Task: estimate the r2SCAN+U result for CrNb₂O₆ (chromium niobium oxide) (C2/m).
Answer: max. atomic-sphere spin moment ms 3.09 μB

Q: What does r2SCAN+U give for Al₄V₂O₉ (aluminum vanadium oxide) (P-3c1)?
A: The max. atomic-sphere spin moment ms is 1.53 μB and the stabilization energy of the best altermagnetic state over the best competing magnetic state is -4.4 meV per magnetic atom.

Q: What does r2SCAN give for the Zr-Mn-Ga compound Zr₅Mn₄Ga (Pmmm)?
A: The max. atomic-sphere spin moment ms is 3.70 μB.

Q: What does r2SCAN+U give for SrCr2SnO6 (R3)?
A: The max. atomic-sphere spin moment ms is 2.44 μB.

Q: What does r2SCAN give for K₃Mg₂NpS₆ (potassium magnesium neptunium sulfide) (C2/m)?
A: The max. atomic-sphere spin moment ms is 2.39 μB.

Task: estimate the r2SCAN+U result for Cu2PdF8 (P21/c).
Answer: max. atomic-sphere spin moment ms 0.78 μB, avg. spin splitting (VBM − 1 eV to VBM) 0.012 eV and average spin splitting within 1 eV above the conduction band minimum 0.003 eV

Task: estimate the r2SCAN result for the V-Mo-Fe compound V₃Mo₂Fe (P4/mmm).
Answer: max. atomic-sphere spin moment ms 2.48 μB

Task: estimate the r2SCAN+U result for Ca₂MnTaO₆ (calcium manganese tantalum oxide) (P-1).
Answer: max. atomic-sphere spin moment ms 3.29 μB

Q: What does r2SCAN give for La₄GeBi (P2₁/m)?
A: The max. atomic-sphere spin moment ms is 0.25 μB and the stabilization energy of the best altermagnetic state over the best competing magnetic state is -27 meV per magnetic atom.

Q: What does r2SCAN give for G-phase Zr₆Co₁₆Ge₇?
A: The max. atomic-sphere spin moment ms is 1.37 μB and the stabilization energy of the best altermagnetic state over the best competing magnetic state is -74 meV per magnetic atom.

Q: What does r2SCAN give for the Ti-V-Pd compound TiV₂Pd₉ (P4/mmm)?
A: The max. atomic-sphere spin moment ms is 1.84 μB.

Task: estimate the r2SCAN+rVV10 result for Cs₂CeThSe₄ (cesium cerium thorium selenide) (P2/m).
Answer: max. atomic-sphere spin moment ms 1.11 μB

Task: estimate the r2SCAN result for the Zr-Fe-Co compound Zr₅Fe₄Co (P4/mmm).
Answer: max. atomic-sphere spin moment ms 1.45 μB

Q: What does r2SCAN give for CsCmO₂ (P6₃/mmc)?
A: The max. atomic-sphere spin moment ms is 6.43 μB and the stabilization energy of the best altermagnetic state over the best competing magnetic state is -21 meV per magnetic atom.

Q: What does r2SCAN+U give for CrNbO₄ (chromium niobium oxide) (P2/c)?
A: The max. atomic-sphere spin moment ms is 2.43 μB.

Q: What does r2SCAN give for Zr₃CoC (zirconium cobalt carbide) (Cmcm)?
A: The max. atomic-sphere spin moment ms is 1.10 μB.

Task: estimate the r2SCAN+U result for AgMnAuO₄ (silver manganese gold oxide) (Imma).
Answer: max. atomic-sphere spin moment ms 2.58 μB, avg. spin splitting (VBM − 1 eV to VBM) 0.045 eV and average spin splitting within 1 eV above the conduction band minimum 0.052 eV

Q: What does r2SCAN give for the Cr-Pd-Au compound CrPd₃Au₄ (Immm)?
A: The max. atomic-sphere spin moment ms is 3.59 μB.

Task: estimate the r2SCAN result for the Np-Be compound NpBe₁₃ (Fm-3c).
Answer: max. atomic-sphere spin moment ms 3.54 μB
When it is measured, the ordered moment is 0.94 μB (NaZn13 type, for Np, second of two moments, noncollinear, neutron diffraction).

Q: What does r2SCAN give for the La-Co-Ni compound La₃Co₂Ni₄ (C2/m)?
A: The max. atomic-sphere spin moment ms is 1.63 μB.

Task: estimate the r2SCAN+U result for K₂PuBr₄Cl₂ (C2/m).
Answer: max. atomic-sphere spin moment ms 3.91 μB

Q: What does r2SCAN give for the Ta-Mn-Ni compound Ta₂MnNi₉ (P4/mmm)?
A: The max. atomic-sphere spin moment ms is 3.87 μB.

Q: What does r2SCAN+U give for BiMnAlO5 (Pbam)?
A: The max. atomic-sphere spin moment ms is 2.58 μB and the stabilization energy of the best altermagnetic state over the best competing magnetic state is -7.0 meV per magnetic atom.

Task: estimate the r2SCAN result for Zr8Co2RhCu (C222).
Answer: max. atomic-sphere spin moment ms 1.11 μB

Task: estimate the r2SCAN result for ScTiCuGa (F-43m).
Answer: max. atomic-sphere spin moment ms 1.00 μB

Task: estimate the r2SCAN+rVV10 result for FrCeZnTe₃ (francium cerium zinc telluride) (Cmcm).
Answer: max. atomic-sphere spin moment ms 1.05 μB

Task: estimate the r2SCAN result for the Zr-Mn-Ga compound Zr₂MnGa₂ (P4/mbm).
Answer: max. atomic-sphere spin moment ms 3.85 μB and stabilization energy of the best altermagnetic state over the best competing magnetic state -44 meV per magnetic atom

Task: estimate the r2SCAN result for Li₂RuF₆ (lithium ruthenium fluoride) (P4₂/mnm).
Answer: max. atomic-sphere spin moment ms 1.17 μB and stabilization energy of the best altermagnetic state over the best competing magnetic state -0.7 meV per magnetic atom

Q: What does r2SCAN+rVV10 give for SrMnGaP (strontium manganese gallium phosphide) (P4/nmm)?
A: The max. atomic-sphere spin moment ms is 3.54 μB.

Task: estimate the r2SCAN+U result for Li2Fe(SO4)2 (P21/c).
Answer: max. atomic-sphere spin moment ms 3.52 μB, avg. spin splitting (VBM − 1 eV to VBM) 0.004 eV, average spin splitting within 1 eV above the conduction band minimum 0.003 eV and stabilization energy of the best altermagnetic state over the best competing magnetic state 1.3 meV per magnetic atom
In experiments on it, the ordered moment is 3.23 μB (for Fe, 1.85 K, neutron powder diffraction).

Task: estimate the r2SCAN result for CuNi₂SeS₂ (Cmc2₁).
Answer: max. atomic-sphere spin moment ms 0.96 μB, avg. spin splitting (VBM − 1 eV to VBM) 0.020 eV, average spin splitting within 1 eV above the conduction band minimum 0.013 eV and stabilization energy of the best altermagnetic state over the best competing magnetic state 1.0 meV per magnetic atom

Q: What does r2SCAN give for Mn₃PtN antiperovskite?
A: The max. atomic-sphere spin moment ms is 3.39 μB.